The first ionization energy of uranium is 598 kJ/mol. The first ionization energy of the neptunium atom is 605 kJ/mol.